* trigonal KAsF₆ in P312: r²SCAN, of the electrons alone, at long wavelengths birefringence 0.006, refractive index 1.338
* monoclinic Bi₅NaS₈ in C2/m: r²SCAN, of the electrons alone, at long wavelengths birefringence 0.635, refractive index 3.319
* PbBiHg2F7 in P1: HSE06, of the electrons alone, at long wavelengths birefringence 0.227, refractive index 1.713
* cubic YRbCs₂F₆ in Fm-3m: HSE06, of the electrons alone, at long wavelengths birefringence 0.000, refractive index 1.430
* orthorhombic CdSiP₂ in Pna2₁: r²SCAN, of the electrons alone, at long wavelengths birefringence 0.045, refractive index 3.080 [expt.: CdSiP2 (I-42d): size of the birefringence = 0.05 (at 1060 nm, optically negative), refractive index = 3.16 (at 1067 nm, in the basal plane, quoted index for the OPO signal beam)]
* orthorhombic In₂S₃ in Fddd: r²SCAN, of the electrons alone, at long wavelengths birefringence 0.048, refractive index 2.690 [expt.: In2S3 (γ, P-3m1): refractive index = 3.06 (300 K, As-doped)]
* rhombohedral ScTlTe₂ in R-3m: r²SCAN, of the electrons alone, at long wavelengths birefringence 0.116, refractive index 3.323